First-principles data

When CsH3P2O7·H2O (P-1) is measured, the volume is 12.22 Å³/atom (diffraction). CsH₃P₂O₇·H₂O (P1̄) was studied in r²SCAN, where its volume equals 12.3 Å³/atom. VRuO₄ (Cmmm) was studied in mBEEF, where its volume equals 10.0 Å³/atom. ScTe4 (P4/mcc) was studied in r2SCAN+rVV10, where its volume equals 31.2 Å³/atom. Within r²SCAN, BaRh₂O₄ (Pmmn) is found to have a volume of 14.3 Å³/atom. Within r²SCAN, Ba₂Pt₃AgZn₄ (P4̄m2) is found to have a volume of 21.2 Å³/atom. V(SO₄)F (P1̄) was studied in r2SCAN+U, where its volume equals 12.1 Å³/atom. Within PET-MAD-S 1.6 (machine-learned potential), BeAg2PbTe4 (Ama2) is found to have a volume of 31.6 Å³/atom. LiVP₂Se₆ (C2) was studied in r2SCAN+rVV10, where its volume equals 22.8 Å³/atom. Within GGA-PBEsol, ordered Sn₀.₅Ge₀.₅AlP₂ (Amm2) (Amm2-type order, 0% pairs of dissimilar atoms) is found to have a volume of 20.7 Å³/atom. In experiments on K2EuWO4(PO4) (Ibca), the volume is 16.31 Å³/atom (293 K, diffraction). K₂EuWO₄(PO₄) (Ibca) was studied in r²SCAN, where its volume equals 16.4 Å³/atom. Within r2SCAN+SOC, Au₄Ge (I4/m) is found to have a volume of 17.5 Å³/atom. Nb₄VTe₄ (P2/m) was studied in r²SCAN, where its volume equals 23.7 Å³/atom. Within GGA-PBEsol, ordered In₀.₆Al₀.₄P (C2/m) (biaxially strained by -2.4% in the (001) plane) is found to have a volume of 18.1 Å³/atom. Al₄Si (I4/m) was studied in mBEEF, where its volume equals 15.5 Å³/atom. Within GGA-PBEsol, ZnIn4Sb4S (R3m) is found to have a volume of 31.8 Å³/atom. Within r²SCAN, LiYPt₂Ga₂ (P3̄m1) is found to have a volume of 17.5 Å³/atom.